Computed values

According to PET-OMAD-S (machine-learned potential), monoclinic ordered In0.6Ga0.4As0.4Sb0.6 (space group Cm) (remark: without LO-TO splitting) has a highest Γ-point phonon frequency of 231 cm⁻¹. According to r2SCAN with HSE06 band edges, a Zn-site vacancy (V_Zn) in tetragonal ordered Mg0.4Zn0.6Se0.2S0.8 (space group I-4m2) (2a site at (0, 0, 0)) (remark: further charges may be stable) has a ZPL position for electron capture by a center of charge -1 of 1.96 eV, a reorganisation energy λ for electron capture by a centre of charge -1 of 0.52 eV, a mean phonon energy of the q → q − 1 electron-capture transition with q = -1 of 26 meV, a lower bound on the Huang–Rhys factor S for electron capture in charge state -1 of 19.9, a classical barrier for electron capture by multiphonon emission at a center of charge -1 of 1.00 eV and an emission peak energy for radiative electron capture in charge state -1 of 1.44 eV. According to SevenNet-0 (machine-learned potential), tetragonal Hf2Ti2BiSb (space group I4mm) (remark: without LO-TO splitting) has a highest Γ-point phonon frequency of 228 cm⁻¹. According to RS-DDH, trigonal HfZr2C3 (space group P3m1) (biaxially strained by -1.6% in the (0001) plane) has a computed direct band gap of 0.701 eV. At the PBEsol level, tetragonal Ba2SrRuO6 (space group I4/m) (biaxially strained by -1% in the (001) plane) (remark: not the ground state) shows a net magnetization of 0.20 μB/atom. At the HSE06 level, the Si–C complex (Si_Zr–C_O) in monoclinic zirconium oxide (remark: the host may rearrange around C_O–Si_Zr(+6); C_O–Si_Zr(+6) may not be converged) shows a (4+/6+) transition level above the valence band of 1.99 eV and a (4+/6+) transition level below the conduction band of 3.22 eV. According to r2SCAN, tetragonal ZrCrSi (space group I4/mmm) has a principal component of the electric field gradient at the zirconium site of -1.43 ×10²¹ V/m², an asymmetry parameter of the electric field gradient at Zr of 0.00, a Zr quadrupolar coupling magnitude of 6.07 MHz, a highest nuclear quadrupole resonance frequency of zirconium of 1.82 MHz, a principal component of the electric field gradient at the chromium site of -0.14 ×10²¹ V/m² and an asymmetry parameter of the electric field gradient at Cr of 0.64. According to r2SCAN, monoclinic La7Rh5 (space group C2/m) has an enthalpy of formation of -0.70 eV per atom. At the HISS level, Mn incorporated on the Ge sublattice (Mn_Ge) in tetragonal Cu2ZnGeTe4 (space group I-42m) (sublattice concentration 1/4) (remark: doubtful: the moment doesn't fit the electron count, so bands are partly filled on this k-mesh) shows a computed widest gap in the density of states around EF of 0.270 eV, a computed energy of the lowest unoccupied state relative to the highest occupied state of 0.000 eV, a net spin magnetisation per cell of 3.75 μ_B and a largest local spin magnetic moment μ_spin of 4.562 μ_B. According to r2SCAN, orthorhombic RbIO2F2 (rubidium difluoroiodate) (space group Pca2_1) has an energy above the hull (EAH) of 0.0 meV per atom, a cohesive energy Ec of 3.12 eV per atom, a D_calc of 4.12 g/cm³ and a spin-orbit-corrected formation energy per atom of -1.538 eV per atom. Experimentally, it has a formation enthalpy of -875.3 kJ/mol, or -1.512 eV/atom (298 K, solution calorimetry). At the r2SCAN+rVV10 level, C12H21F2NO3S (space group P21) shows a conduction-band effective mass of 20.00 mₑ. According to r2SCAN+rVV10, tetragonal La5AuTe4 (space group I4/m) has a bulk elastic modulus of 60 GPa. According to r2SCAN, AgInW2O8 (space group C2/c) has a hole effective mass at 10 degrees from the direction perpendicular to the bc plane of 2.2 mₑ, a hole band mass in a direction inclined at 10° to [001] of 4.8 mₑ and a hole effective mass along [010] of 9.7 mₑ. At the HSE06 level, the Mg 2p3/2 level in cubic magnesium nitride shows a binding energy below the valence band edge of 47.47 eV. At the r2SCAN level, tetragonal Ca2NiPt3As4 (space group P-4m2) shows a principal component of the electric field gradient at the calcium site of 0.54 ×10²¹ V/m², an asymmetry parameter of the electric field gradient at Ca of 0.51, a Ca quadrupolar coupling magnitude of 0.535 MHz, a highest nuclear quadrupole resonance frequency of calcium of 0.112 MHz, a principal component of the electric field gradient at the nickel site of -0.36 ×10²¹ V/m² and an asymmetry parameter of the electric field gradient at Ni of 0.00. According to r2SCAN, orthorhombic Zr11Co4Al9 (space group Cmmm) has a computed band gap Eg of 0.00 eV.